{"compound": "Zr2GaN", "space_group": "P63/mmc", "system": "dilute C solute", "method": "DFT-r2SCAN", "E_sol(C_N) [eV]": -1.81, "ΔH_sol(C on N site) at saturation [eV]": -0.16, "change in supercell volume on replacing one nitrogen atom with carbon [Å^3]": 3.0}
{"compound": "CrFe4Rh", "space_group": "F-43m", "method": "DFT-r2SCAN", "slope of ln(magnetic moment) vs. ln(volume)": 0.70, "B [GPa]": 162}
{"compound": "Ag2UO2(PO4)2", "space_group": "No. 12", "method": "DFT-r2SCAN", "mean atomic volume [Å³ per atom]": 14.7}
{"compound": "Nb0.062Zr0.938O2", "space_group": "No. 14", "system": "chemically disordered alloy", "method": "DFT-r2SCAN", "mean atomic volume [Å³ per atom]": 11.8}
{"compound": "CuMnAm2O6", "space_group": "P21/c", "method": "r²SCAN+U", "Fermi-level density of states g(E_F) in the presence of SOC [per eV per atom]": 0.55}
{"compound": "rutile SnO2", "space_group": "No. 136", "system": "Sb-for-Sn substitution adjacent to a Zn-for-Sn substitution", "method": "DFT-HSE06", "defect magnetic moment μ in the q = +2 state [μ_B]": 3, "defect magnetic moment μ in the q = +1 state [μ_B]": 2, "defect magnetic moment μ in the q = 0 state [μ_B]": 1, "defect magnetic moment μ in the q = -1 state [μ_B]": 0}
{"compound": "Ni4IrZn5", "space_group": "No. 123", "method": "DFT-r2SCAN", "computed SOC-corrected band gap [eV]": 0.00}
{"compound": "MgCd2O3", "space_group": "No. 164", "system": "electron carriers", "method": "HSE06 with spin–orbit coupling", "(PF/τ)_max (300 K) [×10¹⁰ W/(m K² s)]": 1.9, "(PF/τ)_max (600 K) [×10¹⁰ W/(m K² s)]": 5.4, "(PF/τ)_max (900 K) [×10¹⁰ W/(m K² s)]": 9.8}
{"compound": "FeRh2Ir", "space_group": "No. 139", "method": "DFT-r2SCAN", "d_NN(Fe–Ir) [angstrom]": 2.67, "d_NN(Rh–Rh) [angstrom]": 2.67}
{"compound": "Hg6Si2O7", "space_group": "No. 12", "system": "Cl-for-O substitution, site 8j at 0.19 0.18 0.26", "method": "r²SCAN with HSE06 band edges", "0–0 transition energy for hole capture starting from charge state -1 [eV]": 1.68, "relaxation energy E_rel (hole capture, initial charge -1) [eV]": 0.32, "mean phonon energy E_ph for capture of a hole by the -1 charge state [meV]": 32, "classical barrier ΔE_b for non-radiative hole capture in the -1 charge state [eV]": 1.45, "emission maximum assuming radiative hole capture by a center of charge -1 [eV]": 1.36, "PL FWHM (300 K, hole capture, initial charge -1) [eV]": 0.32}
{"compound": "Ag2SbGaSe4", "space_group": "No. 42", "method": "DFT-HSE06", "remark": "doubtful: it includes the strain energy of another functional's geometry", "E − E(I-4 ordering) [meV per atom]": -10.01}
{"compound": "HfGeS4", "space_group": "Cmc21", "system": "at 300 K", "method": "r²SCAN+rVV10", "phonon frequency at 50% of cumulative κ_lat (grain size 100 nm) [cm⁻¹]": 71, "phonon frequency at 90% of cumulative κ_lat (grain size 100 nm) [cm⁻¹]": 165}
{"compound": "NaCaSmBr6", "space_group": "No. 163", "method": "r²SCAN+rVV10", "DOS effective mass m_d* of the conduction band [m₀]": 4.1, "effective density of states at the conduction band edge at 300 K [cm⁻³]": 2.1e+20, "spacing of the two lowest CBs [eV]": 0.00, "hole effective mass m_p* [m₀]": 1.7, "m_h* (DOS) [m₀]": 2.5, "hole effective density of states (Nv) at 300 K [cm⁻³]": 9.7e+19}
{"compound": "Ti4NiPd", "space_group": "P4/mmm", "system": "(100) surface, ending in half a plane of Ti2Pd over Ti2Ni", "method": "DFT-r2SCAN", "outward relaxation of surface Ti atoms relative to the slab center [angstrom]": -0.26, "outward relaxation of surface Pd atoms relative to the slab center [angstrom]": -0.04}
{"compound": "La2RhPd3Sn4", "space_group": "No. 115", "method": "DFT-r2SCAN", "mean atomic volume [Å³ per atom]": 22.5}
{"compound": "LiSrAlF6", "space_group": "P-31c", "method": "DFT-PBEsol", "mean atomic volume [Å³ per atom]": 12.7}
{"compound": "cubic ZrC", "system": "-1.5% biaxial strain in the (110) plane", "method": "DFT-PBEsol", "softest optical mode frequency at q = 0 (negative if unstable) [cm⁻¹]": 437.5}
{"compound": "huntite-type NdFe3(BO3)4", "method": "DFT-HSE06", "remark": "4f levels left out", "computed bandgap energy [eV]": 3.73}
{"compound": "CuMn4InSe8", "space_group": "No. 216", "method": "DFT-HSE06", "computed band gap in one spin channel [eV]": 1.10}
{"compound": "TiOs3Be8", "space_group": "P3m1", "method": "DFT-r2SCAN", "principal EFG component V_zz at the Ti site [×10²¹ V/m²]": -1.73, "asymmetry parameter η of the Ti EFG tensor": 0.00, "Ti quadrupolar coupling constant C_Q (absolute value) [MHz]": 10.4, "highest nuclear quadrupole resonance frequency of titanium [MHz]": 2.22}
{"compound": "Y2Si3Ge3", "space_group": "C2/m", "system": "2 + 2 superlattice", "method": "N12", "E_form [eV/atom]": -0.51}
{"compound": "hexagonal ZnTe", "space_group": "No. 186", "system": "-0.8% biaxial strain in the (10-10) plane", "method": "DFT (LDA)", "CBM effective mass [m₀]": 0.07, "experimental value": "unstrained ZnTe (F-43m): electron mass 0.13 m_e"}
{"compound": "Ba2AlSbAs", "space_group": "No. 11", "method": "r²SCAN+rVV10", "DOS at E_F [per eV per atom]": 0.36}
{"compound": "Ti4BN2", "space_group": "No. 63", "method": "DFT-r2SCAN", "T_c (μ* = 0.10) [K]": 0.25, "T_c (μ* = 0.16) [K]": 0.00}
{"compound": "YPd5As", "space_group": "P4/mmm", "system": "(100) surface, ending in half a plane of YPd2 over Pd3As", "method": "DFT-r2SCAN", "tensile surface stress τ averaged over in-plane directions [N/m]": 1.1}
{"compound": "MoIr3", "space_group": "No. 59", "method": "DFT-r2SCAN", "Mo 4d projected DOS at the Fermi level (states/eV per Mo atom)": 0.51, "Ir 5d projected DOS at the Fermi level (states/eV per Ir atom)": 0.61}
{"compound": "Ta7Pt6", "space_group": "No. 166", "method": "BEEF-vdW", "DOS within ~0.4 eV of E_F [states/eV per atom]": 0.737}
{"compound": "Li2ZrF6", "space_group": "P-31m", "method": "DFT-r2SCAN", "CBM effective mass [m₀]": 9.70}
{"compound": "Mg2HgS3", "space_group": "Cmc21", "method": "DFT-HSE06", "E_form [eV/atom]": -1.13}
{"compound": "Sr5Si2I2", "space_group": "No. 64", "method": "r²SCAN+rVV10", "principal EFG component V_zz at the Si site [×10²¹ V/m²]": -2.08, "asymmetry parameter η of the Si EFG tensor": 0.89, "principal EFG component V_zz at the I site [×10²¹ V/m²]": -5.14, "asymmetry parameter η of the I EFG tensor": 0.59, "I quadrupolar coupling constant C_Q (absolute value) [MHz]": 85.5, "highest nuclear quadrupole resonance frequency of iodine [MHz]": 24.2}
{"compound": "ferroelectric orthorhombic HfO2(210) covered by Ti2O3(01-12)", "method": "r²SCAN+rVV10 with HSE06 band edges", "remark": "this method failed a lab check: a barrier's change between two metals on one substrate", "n-type SBH [eV]": 1.74, "p-type SBH [eV]": 4.30}
{"compound": "(1 1 1) Ti2Co7 surface", "space_group": "No. 69", "method": "DFT-r2SCAN", "surface energy [J/m²]": 2.37}